Computed values

rhombohedral Zn9HfMg2 [No. 166] was studied in r2SCAN, where its hafnium 5d density of states at the Fermi energy per eV per hafnium atom equals 1.75 and its zinc 3d density of states at the Fermi energy per eV per zinc atom equals 0.010. triclinic C28H32N6 [No. 2] was studied in r2SCAN+rVV10, where its computed band gap equals 3.4 eV. triclinic IrS2 [No. 2] was studied in r2SCAN+rVV10, where its Ir 5d orbital occupancy per atom equals 7.4, its mean energy of the filled iridium 5d states measured from the Fermi level equals -3.91 eV, its S 3p orbital occupancy per atom equals 4.3 and its mean energy of the filled sulfur 3p states measured from the Fermi level equals -4.33 eV. monoclinic MnPbSr2O6 [No. 14] was studied in r2SCAN+U shifted to the HSE06 gap, where its long-wavelength index of refraction equals 2.45, its high-frequency dielectric constant equals 6.02, its real part of the complex refractive index at 589 nm equals 2.84, its birefringence in the long-wavelength limit equals 0.018, its Δn at 589 nm equals 0.022 and its direct absorption edge (α = 1 μm⁻¹) equals 2.20 eV. Measurements on MnTe (P63/mmc) find a volume of 25.25 Å³/atom (diffraction). orthorhombic MnTe [No. 36] was studied in GAM, where its atomic volume equals 34 Å^3/atom. trigonal Mo3Se4S2 [No. 156] was studied in HSE06 + spin-orbit coupling, where its intrinsic a-axis conductivity per unit relaxation time (σ_a/τ) at T = 600 K equals 0.0039 ×10¹⁸ per Ω m s, its intrinsic a-axis conductivity per unit relaxation time (σ_a/τ) at T = 900 K equals 0.089 ×10¹⁸ per Ω m s, its undoped conductivity σ along lattice vector c divided by scattering time τ at 600 K equals 9.3e-05 ×10¹⁸ per Ω m s and its undoped conductivity σ along lattice vector c divided by scattering time τ at 900 K equals 0.0019 ×10¹⁸ per Ω m s. 1T-VSe2 [No. 164] (+1% uniaxial strain along [0001]) was studied in r2SCAN+D3(BJ), where its magnetic moment per atom equals 0.4 μ_B/atom. Within PBEsol, neutral Ir on the Co site (Ir_Co) in cubic Co4IrNb [No. 216] (24-atom cell) is found to have a near-Fermi-level density of states (DOS, window half-width ≈ 0.4 eV) of 1.393 states/eV per atom, a spin polarisation near the Fermi level of -42.10 %, a M_tot per cell of 18.09 μB and a maximum spin magnetic moment on a single atom of 1.270 μB.